1. KGaGeO4 in I-4, -3% uniaxial strain along [110]: GGA-PBEsol volume per atom 16.2 Å³ per atom
2. Al$_{3}$Ce$_{2}$Ge$_{4}$ in Cmce: r²SCAN volume per atom 20.2 Å³ per atom
3. RhRuYbGe$_{2}$ in I$\bar{4}$m2: r²SCAN volume per atom 17.6 Å³ per atom
4. V in Im-3m: HISS volume per atom 12.9 Å³ per atom [experimental value: volume 13.85 Å³/atom (300 K, diffraction)]
5. ZnRhCoTi in F$\bar{4}$3m: r²SCAN volume per atom 13.0 Å³ per atom
6. CsUAgSe3 in Cmcm: PET-OMat-S (machine-learned potential) volume per atom 31.5 Å³ per atom [experimental value: volume 29.85 Å³/atom (153 K, diffraction)]
7. chalcopyrite In$_{0.5}$Ga$_{0.5}$As: GGA-PBEsol volume per atom 25.3 Å³ per atom
8. InAg$_{2}$ in Cm: HSEsol volume per atom 18.5 Å³ per atom
9. NdMn₂Ge₂ in I4/mmm: r²SCAN volume per atom 19.0 Å³ per atom
10. 2H-WSe$_{2}$: r²SCAN+D3(BJ) volume per atom 20.5 Å³ per atom [experimental value: volume 20.26 Å³/atom (diffraction)]
11. OsSi$_{2}$ in Cmce: r²SCAN volume per atom 14.1 Å³ per atom
12. Al$_{2}$GaBN$_{4}$ in I$\bar{4}$2m, -1% biaxial strain in the (001) plane: GGA-PBEsol volume per atom 9.3 Å³ per atom